Reported measurements

SrSiPbO4 (P212121, Z = 4, 293 K, diffraction) by measurement -> volume of the unit cell 405.7 Å³
Li2Ca2Ta3O10 (Ruddlesden-Popper n = 3, I4/mmm, 34 atoms per cell) by measurement -> volume of the unit cell 402.9 Å³
FeTe (P4/nmm, Z = 2, 295 K, powder X-ray diffraction) by measurement -> volume of the unit cell 91.79 Å³
Sr2MgWO6 (I4/m, Z = 2, 295 K, X-ray diffraction) by measurement -> volume of the unit cell 248.2 Å³
UFe4P12 (filled skutterudite, Im-3, Z = 2) by measurement -> volume of the unit cell 469.6 Å³
K6Ti2S6O (P21/c, 60 atoms per cell, diffraction) by measurement -> volume of the unit cell 1718 Å³
YbMnSb2 (tetragonal layered pnictide, P4/nmm, Z = 2, single crystal, diffraction) by measurement -> volume of the unit cell 201.6 Å³
LiCoPO4 (Pnma, Z = 4, 298 K, diffraction) by measurement -> volume of the unit cell 283.3 Å³
EuRh3B2 (CeCo3B2 type, P6/mmm, 6 atoms per cell) by measurement -> volume of the unit cell 78.95 Å³
AlH3 (Pnnm, Z = 6, 293 K, diffraction) by measurement -> volume of the unit cell 228.6 Å³
BaZnGe (P63/mmc, Z = 2, diffraction) by measurement -> volume of the unit cell 166.1 Å³
NiH16C12S8O2 (P-1, 39 atoms per cell, 150 K, diffraction) by measurement -> volume of the unit cell 481.8 Å³